Simulation summary

Formula, Space group, Case, Functional, Remark, Result, experimental value
Ca₃SiO(100) [Pnma] grown on KAuO₂(011) [Pmmm], -, -, r2SCAN+rVV10, -, work of separation 1.44 J/m²; shortest distance across 2.25 Å, -
chalcostibite-type CuSbSe₂, -, evaluated at temperature T = 300 K, r2SCAN+rVV10, -, cubic forces at classical thermal displacements percent of harmonic 23; four phonon percent of heat carrying phonons scattering 14; tunnelling percent of conductivity 8, -
tetragonal KNbF₆ (potassium niobium fluoride), "P4₂/mcm, #132", -, r²SCAN, -, electron density of states mass 36 m_e; effective density of conduction states at 300 K 5.4e+21 per cm³; distance to the next conduction band 0.00 eV; hole mass 13 m_e; hole density of states mass 11 m_e; effective density of valence states at 300 K 9.1e+20 per cm³, -
monoclinic B2 Ca3 S6, "C2/c, #15", holes, r2SCAN+SOC, -, Seebeck coefficient at 300 K (doping 1e+18 per cm³) 652 μV/K; Seebeck coefficient at 300 K (doping 1e+19 per cm³) 454 μV/K; Seebeck coefficient at 300 K (doping 1e+20 per cm³) 255 μV/K, -
L12 Cu₃Au, -, -, r2SCAN+rVV10, -, formation energy -0.04 eV/atom, formation enthalpy -29 kJ/mol (320 K)
hexagonal Rh₃Sb (rhodium antimonide), "P6₃/mmc, #194", -, PBEsol, -, bulk modulus 234 GPa, -
tetragonal Mg-Pt-Al compound MgPt₉Al₂, "P4/mmm, #123", -, r²SCAN, -, interband ε2 (0.5 eV) 46; interband ε2 (0.75 eV) 32; interband ε2 (1 eV) 29; interband ε2 (1.25 eV) 27; interband ε2 (1.5 eV) 24; interband ε2 (2 eV) 31, -
Rh5Cd, P4/mmm, "+2.4% uniaxial strain along [110], other dimensions held", PBEsol, without LO-TO splitting, highest zone-center phonon frequency 228 cm-1, -
Ni4TaNb4Sb3O24, P1, "gap: HSE06, wavelength: 193, period: 100, width: 30, height: 150", "Meep, on r2SCAN+U with the gap of HSE06", -, wire grid's extinction ratio at 193 nm 47.1 dB; wire grid's transmittance at 193 nm 27 %, -
cubic Zr-Ir-Cu-Al compound ZrIrCuAl, "F4̄3m, #216", -, r²SCAN, "metallic, and in good metals electrons carry most of the heat", bulk over shear modulus 4.87; longitudinal sound speed 4.76 km/s; transverse sound speed 1.91 km/s; mean sound speed 2.16 km/s; Debye temperature 258 K; minimum lattice thermal conductivity 0.77 W/(m K), -
ceria (CeO₂), "Fm3̄m, #225", -, optB88-vdW, without LO-TO splitting, highest zone-center phonon frequency 426 cm-1, "highest zone-centre phonon 464 cm⁻¹ (cubic fluorite, ceramic, 300 K, Raman scattering)"
monoclinic C₂₂H₁₄N₂, "P2₁/c, #14", at a pressure of 1 GPa, rVV10, without LO-TO splitting, highest zone-center phonon frequency 3430 cm-1, -